Simulation summary

Calculations on trigonal strontium calcium oxide Sr2CaO3 in P-3m1 with DFT-r2SCAN yield an enthalpy of formation of -3.0 eV per atom.

Calculations on the (101) surface of LaNbO4 in I41/a (14.6 Å film) with DFT-HSE06 yield an E_vac − E_VBM of 6.3 eV.

Calculations on rhombohedral ordered CdS0.8Te0.2 in R3m with PET-MAD-S 1.6 (machine-learned potential) yield a lowest q = 0 optical phonon frequency ν_opt (minus sign if imaginary) of 25.00 1/cm, an average lattice thermal conductivity at 300 K of 4.572 W m⁻¹ K⁻¹, a basal-plane (⊥ c) lattice thermal conductivity at T = 300 K of 5.220 W m⁻¹ K⁻¹, a c-axis phonon thermal conductivity κph at T = 300 K of 3.277 W m⁻¹ K⁻¹ and a Tr(κL)/3 at 300 K with zero isotopic mass variance of 4.705 W m⁻¹ K⁻¹.

Calculations on monoclinic sodium barium iron fluoride NaBaFe2F9 in P21/c with r2SCAN+U and HSE06 yield a static dielectric constant κ of 12.

With DFT-HSE06, we obtain for Hg on the Al site (Hg_Al) (next to 8 Al and 4 Ti) in tetragonal intermetallic Ti2AgAl5 in P4/mmm (site fraction 1/20) a D(E) averaged from about 0.4 eV below to about 0.4 eV above EF of 0.303 states/eV per atom.

With DFT-r2SCAN, we obtain for HfNb(PO4)3 in R3c an E_coh with spin-orbit coupling of 6.14 eV per atom.

With DFT-r2SCAN, we obtain for monoclinic sodium tin iridium sulfide Na2SnIr2S6 in C2/m an energy separation ΔE to the next valence band of 0.15 eV.

With DFT-r2SCAN, we obtain for trigonal calcium zinc antimonide CaZn2Sb2 in P-3m1 a net magnetic moment μ of 0.0 Bohr magnetons per atom.

With r2SCAN+D3(BJ), we obtain for tetragonal GeMo2SiSb2 in P-4m2 a D(E) averaged from about 0.2 eV below to about 0.2 eV above EF of 0.665 states/eV per atom.

Calculations on hexagonal strontium ruthenium oxide SrRuO3 in P63mc with DFT-r2SCAN yield a Vzz at the Sr nucleus of 2.05 ×10²¹ V/m², a ηQ(Sr) of 0.00, a Sr quadrupolar coupling magnitude of 15.1 MHz, a highest pure quadrupole resonance frequency of strontium of 2.52 MHz, a Vzz at the Ru nucleus of 10.3 ×10²¹ V/m² and a ηQ(Ru) of 0.00.

With DFT-r2SCAN, we obtain for an YB2 contact to GaN(000-1) an interface energy E_int of 0.19 J/m2.

With DFT-r2SCAN, we obtain for hexagonal MoSeS in P-6m2 a powder SHG coefficient of 7.60 pm/V, a maximum second-order NLO coefficient d for co-polarized fundamental and SH waves of 11.0 pm/V and a Miller δ of 0.005 pm/V.

Calculations on trigonal intermetallic Ti2Ru in P-3m1 with MACE-MPA-0 (machine-learned potential) yield a lowest q = 0 optical phonon frequency ν_opt (minus sign if imaginary) of 156.4 1/cm.

Calculations on monoclinic intermetallic MoPdAg2 in C2/m with DFT-r2SCAN yield a crystallographic density Dx of 10.69 g/cm^3, a formation energy ΔEcp relative to the most competing phases of 57 meV per atom, a cohesive energy per atom of 3.87 eV per atom and a N(EF) of 0.47 per eV per atom.

With r2SCAN+rVV10, we obtain for CsHg2Br in P21/m an E_above_hull of 153 meV per atom, a cohesive energy per atom of 1.81 eV per atom, a crystallographic density Dx of 6.85 g/cm^3 and an energy of formation including the spin-orbit interaction of -0.845 eV per atom.

Calculations on trigonal Nd2O2(CN2) in P-3m1 with DFT-r2SCAN yield a me* of 1.00 m0.

Calculations on orthorhombic CrV2O2F4 in Pmn21 with r2SCAN+U yield a net magnetic moment μ of 0.9 Bohr magnetons per atom.

Calculations on Zr3Al2N in P4132 with DFT-r2SCAN yield a bulk modulus B of 149 GPa.

With DFT-r2SCAN, we obtain for tetragonal zirconium titanium nickel antimonide Zr2TiNi4Sb4 in I-42m a largest component of the Pockels tensor of 0.90 pm/V, a maximum electro-optic figure of merit n³r of 73.7 pm/V and a largest n³r divided by the dielectric constant along the field of 3.17 pm/V.

Calculations on LiOsO3 in R-3 with DFT-r2SCAN yield a net magnetic moment μ of 0.0 Bohr magnetons per atom.

With DFT-r2SCAN, we obtain for a (112)-oriented surface of tetragonal nickel gallium arsenide Ni6GaAs in P4/mmm an electron work function of 4.8 eV.

Calculations on interstitial Fe paired with a substitutional B atom (Fe_i–B_Si) in diamond cubic Si with DFT-HSE06 yield a total magnetic moment in charge state +1 of 4 μ_B and a total magnetic moment in charge state 0 of 3 μ_B.

With r2SCAN+rVV10, we obtain for monoclinic rubidium indium antimonide Rb2In2Sb3 in P21/c a closest In–Sb contact distance of 2.82 Å, a closest Rb–Sb contact distance of 3.54 Å and a closest Rb–In contact distance of 3.60 Å.

With r2SCAN+rVV10, we obtain for tetragonal zinc beryllium telluride ZnBeTe2 in P-4m2 a per-axis rms displacement of Zn atoms from equilibrium at 298 K of 0.110 Å, a per-axis rms displacement of Be atoms from equilibrium at 298 K of 0.110 Å and a per-axis rms displacement of Te atoms from equilibrium at 298 K of 0.093 Å.

With DFT-r2SCAN, we obtain for B3 MgTe (+2.4% [110] uniaxial strain, lateral dimensions fixed) a calculated smallest valence-to-conduction band gap at the same k-point of 2.920 eV. Experimentally, unstrained MgTe (F-43m) has a band gap of 3.6 eV.

With HSE06+D3, we obtain for monoclinic C2H8N2 in P21/c (at 4 GPa) a mean atomic volume of 6 Å³ per atom. Experiment gives C2H8N2 (P21/c) at ambient pressure a volume of 7.04 Å³/atom (296 K, diffraction).

With r2SCAN+rVV10, we obtain for orthorhombic cadmium chloride CdCl2 in Pnnm a mean atomic volume of 24 Å³ per atom. Experiment gives CdCl2 (R-3m) a volume of 24.94 Å³/atom (diffraction).

Calculations on LaYTe3 in Cmcm (at 300 K) with r2SCAN+rVV10 yield a lattice heat conductivity of 1.4 W m⁻¹ K⁻¹, an isotopically pure lattice thermal conductivity of 1.4 W m⁻¹ K⁻¹, a κ_lat (grain size 100 nm) of 1.1 W m⁻¹ K⁻¹, a phonon thermal diffusivity Dph of 1.2 mm²/s, an isochoric heat capacity Cv of 1.20 MJ/(m³ K) and a heat-capacity-weighted anharmonic linewidth-to-frequency ratio in percent of 2.1.

With DFT-r2SCAN, we obtain for a P vacancy defect paired with Mg on the In site (Vac_P–Mg_In) in ZB InP a pair binding energy (positive means attraction) for Mg_In^{-} + Vac_P^{3+} → (Mg_In–Vac_P)^{2+} of 0.98 eV and a pair binding energy (positive means attraction) for Mg_In^{-} + Vac_P^{+} → (Mg_In–Vac_P)^{0} of 0.55 eV.

With DFT-r2SCAN, we obtain for orthorhombic La2Co2SiC in Immm a density of states at the Fermi energy of 0.56 per eV per atom.

With DFT-r2SCAN, we obtain for TmCr2Si2 in I4/mmm a 5d-projected electron count per Tm site in the occupied bands of 2.2, a thulium 5d band centre (filled states only, Fermi level at zero) of -2.59 eV, a 3d-projected electron count per Cr site in the occupied bands of 5.1, a chromium 3d band centre (filled states only, Fermi level at zero) of -2.02 eV, a 3p-projected electron count per Si site in the occupied bands of 3.1 and a silicon 3p band centre (filled states only, Fermi level at zero) of -3.17 eV.

Calculations on rhombohedral SrNi2(AsO4)2 in R-3 with r2SCAN+U yield a crystallographic density Dx of 5.11 g/cm^3 and a formation energy ΔEcp relative to the most competing phases of 5 meV per atom.